Computed values

According to r²SCAN, K2SnF6·H2O (space group Fddd, No. 70) has an average Bader volume per K atom of 19.5 Å³, an average Bader volume per Sn atom of 9.3 Å³, an average Bader volume per O atom of 22.0 Å³, an average Bader volume per H atom of 2.4 Å³ and an average Bader volume per F atom of 16.8 Å³. At the r²SCAN level, AgCrSe2 (space group R3m, No. 160) shows a net magnetic moment μ of 0.00 μB per atom. When AgCrSe2 (R3m) is measured, the saturation moment per atom is 0.7 μB (hexagonal delafossite-type, polar R3m, single crystal, in a saturating field, pulsed-field magnetization). At the HSE06+SOC level, electrons in Cu2HgGeSe3S (space group Cm) shows a thermopower at 600 K for a doping level of 1e+18 cm⁻³ of -286 μV K⁻¹, a thermopower at 600 K for a doping level of 1e+19 cm⁻³ of -122 μV K⁻¹ and a thermopower at 600 K for a doping level of 1e+20 cm⁻³ of -72 μV K⁻¹. According to r²SCAN+rVV10 with HSE06 band edges, a film of hexagonal TaB2(0001) on rhombohedral ZnSnF6(01-12) (remark: this method failed a lab check: a barrier's change between two metals on one substrate) has an n-SBH of 0.18 eV and a p-SBH of 6.15 eV. At the r²SCAN level, Ir4Al (space group I4/m, No. 87) shows an elastic constant C16 of -35.4 GPa. At the r²SCAN+U level, NiFeV4O12 (space group C2, No. 5) shows an elastic constant C11 of 116 GPa, an elastic constant C12 of 50.9 GPa, an elastic constant C13 of 48.0 GPa, an elastic constant C22 of 93.2 GPa, an elastic constant C23 of 40.6 GPa and an elastic constant C33 of 119 GPa. At the r²SCAN level, TiPtIn2 (space group Cmcm, No. 63) shows a size of the spin moment per titanium atom with spin-orbit interaction included of 0.60 μB. According to r²SCAN, Na2Hf2ZrS6 (space group C2/m, No. 12) has a Hf 5d orbital occupancy per atom of 2.8, a Zr 4d orbital occupancy per atom of 2.8, a S 3p orbital occupancy per atom of 4.7 and a band center ε_3p − EF of occupied S states of -4.44 eV. According to r²SCAN+rVV10, CsSm2CuSe4 (space group Cmcm, No. 63) has an rms vibrational amplitude of cesium along a single axis at T = 298 K of 0.116 Å, an rms vibrational amplitude of samarium along a single axis at T = 298 K of 0.094 Å, an rms vibrational amplitude of copper along a single axis at T = 298 K of 0.124 Å and an rms vibrational amplitude of selenium along a single axis at T = 298 K of 0.098 Å. According to GGA-PBEsol, Rb2KInI4 (space group P2/m, No. 10) has a Hill shear modulus of 5.69 GPa, a Hill-averaged Young's modulus of 14.91 GPa, a Poisson's ratio (Hill) of 0.309, a polycrystalline longitudinal sound velocity of 2.313 km s⁻¹ and an aggregate shear-wave velocity VS of 1.216 km s⁻¹. At the r²SCAN level, CsCr5Se8 (space group C2/m) (at 0.5 GPa) shows a maximum first-shell Cr–neighbour separation r_max of 2.658 Å and a volume change of -0.950 %. According to r²SCAN, CrGe2 (space group Pnma, No. 62) has a N(EF) of 0.32 per eV per atom. At the GGA-PBEsol level, Zn2Ga3ScO8 (space group R-3m, No. 166) (at the lattice parameters of Zn2Ga3AlO8) shows a lowest ω_opt(Γ) (< 0 if imaginary) of 109.7 1/cm, a mean clamped-ion dielectric constant of 4.264, a long-wavelength index of refraction (isotropic average) of 2.065 and a refractive index difference ne − no of 0.018. At the r²SCAN level, CaSn2O2(PO4)2 (space group Fddd, No. 70) shows a density of states effective mass for electrons of 0.45 m₀, an effective conduction band density of states (300 K) of 7.5e+18 cm^-3, a gap to the next-higher conduction band of 1.53 eV, an effective mass of a hole (m*h) of 5.6 m₀, a hole DOS mass mdh of 7.6 m₀ and a NV (300 K) of 5.2e+20 cm^-3. According to r²SCAN+rVV10 with HSE06 band edges, the rhombohedral Al2O3(0001)/rhombohedral LiCoO2(0001) heterointerface has a valence band offset of Al2O3 with respect to LiCoO2 of -0.256 eV and a conduction band offset of Al2O3 with respect to LiCoO2 of 3.69 eV. According to r²SCAN+rVV10, Y2ScIn3Se6 (space group C2/m, No. 12) has an electron band mass of 0.94 m₀. At the r²SCAN level, Bi6Cr2O15 (space group Ccc2, No. 37) shows a highest infrared-active longitudinal optical mode frequency of 978 1/cm. According to r²SCAN-L, a Si-on-Al substitution (Si_Al) in L21 NbRu2Al (1 of 8 replaced) (remark: doubtful: it includes the strain energy of another functional's geometry) has a substitution energy of 0.76 eV. At the r²SCAN+rVV10 level, the 119Sn Mössbauer spectrum of KLiSnSe2 (space group C2/m) shows a Sn isomer shift relative to CaSnO3 or SnO2 of 2.86 mm/s, a tin quadrupole splitting Δ of 1.31 mm/s, an EFG tensor eigenvalue Vzz for Sn of -15.5 ×10²¹ V/m² and an electric field gradient asymmetry η at the tin nucleus of 0.33. At the PBE0 level, a vacancy–Mg defect pair (V_Al–Mg_Al) in θ-Al2O3 (remark: Mg_Al–v_Al(-4) may not be converged; Mg_Al–v_Al can rearrange into a lower defect; v_Al(-3) may not be converged) shows a binding energy of the complex (Mg_Al′ + V_Al′′′ -> (Mg_Al-V_Al)′′′′, > 0 is attractive) of -0.91 eV. At the r²SCAN+rVV10 level, Ag(O2)F (space group P21, No. 4) shows a cell volume per atom of 13.4 Å^3/atom. At the r²SCAN level, Sr2Ga2Sn3 (space group C2/m, No. 12) shows a modulus of rigidity (G) of 22.7 GPa, a Young modulus of 58.1 GPa, a Poisson's ratio of 0.28, a ρ of 5.84 g/cm^3, a K of 43.0 GPa and a universal anisotropy index A^U of 1.6. At the r²SCAN+U+rVV10 level, Fe2H2Br7 (space group P1, No. 1) shows an energy separation to the next valence band of the same spin of 0.07 eV. According to r²SCAN with HSE06 band edges, a Ta-on-Sr antisite defect (Ta_Sr) in Sr2TaN3 (space group C2/c, No. 15) (8f site at (0.23, 0.12, 0.42), most favorable growth conditions for the defect) has a formation energy E_f of the defect with charge +3 for a Fermi level at the top of the valence band of -4.37 eV.